orthorhombic PdTe in Imm2; DFT (r2SCAN); 4d-projected electron count per Pd site in the occupied bands 9.2; occupied Pd 4d band center relative to the Fermi level -3.23 eV; 5s-projected electron count per Te site in the occupied bands 1.8; occupied Te 5s band center relative to the Fermi level -11.84 eV; 5p-projected electron count per Te site in the occupied bands 4.1; occupied Te 5p band center relative to the Fermi level -3.57 eV
rhombohedral Gd₂O₃ in R-3c, temperature: 300; Boltzmann equation in PET-OMat, on a structure that the potential relaxed and DFT didn't; proportion of lattice thermal conductivity due to interband phonon tunnelling at 300 K (Boltzmann transport, machine-learned interatomic potential) 3.93 %; four-phonon scattering fraction for heat-carrying phonons at 300 K (BTE, MLIP) 3.9 %; cutoff MFP giving half of the total lattice thermal conductivity at 300 K by the BTE with a machine-learned force field 69.8 nm; BTE-calculated a-axis lattice thermal conductivity κ_L at T = 300 K using a machine learning potential (MLP) 8.66 W/mK; lattice contribution to the thermal conductivity along b at 300 K (Boltzmann transport, ML interatomic potential) 8.66 W/mK; κ_L,c(300 K) from MLIP + phonon BTE 7.86 W/mK; vs measured: Gd2O3 (Ia-3): thermal conductivity 0.1 W/(cm K)
tetragonal Bi₂PdO₄(111) slab in P4/ncc; DFT (r2SCAN); surface energy γ 0.64 J m⁻²
tetragonal Ti₄Ir₅Cu in P4/mmm; DFT (r2SCAN); reflectance at a wavelength of 450 nm 55 %; reflectance at a wavelength of 550 nm 53 %; reflectance at a wavelength of 633 nm 51 %; reflectance at a wavelength of 650 nm 51 %
orthorhombic Ca₂Ru₅B₄ in Fmmm; DFT (r2SCAN); magnetic moment 0.00 μB per atom
orthorhombic AgCu₈Hg₄Ge₃Te₈S₈ in Imm2; DFT (r2SCAN); formation energy per atom -0.19 eV/atom
orthorhombic Y₃GaO₆ in Cmc2₁; DD-RSH-CAM; calculated E_g (direct) 6.833 eV; median energy of optical excitations 12.29 eV; vs measured: band gap 5.49 eV (powder, UV-visible absorption)
monoclinic CH₃NH₃AsO₂·H₂O in P2₁, mobile holes (h⁺); HSE06 + SOC; 900 K Seebeck coefficient when doped to 1e+18 carriers per cubic centimeter 680 uV/K; 900 K Seebeck coefficient when doped to 1e+19 carriers per cubic centimeter 482 uV/K; 900 K Seebeck coefficient when doped to 1e+20 carriers per cubic centimeter 283 uV/K; 900 K Seebeck coefficient when doped to 1e+21 carriers per cubic centimeter 91 uV/K